First-principles data

## Fe2O5Sr3 (Immm)
r2SCAN+U results
largest atomic magnetic moment: 3.37 μ_B
μ0M: 0.00 T
FM stabilisation energy against the most favourable competing order: -105 meV per magnetic atom
experiment: ordered moment 2.76 μB (for Fe, at 1.4 K, by neutron diffraction, on a powder)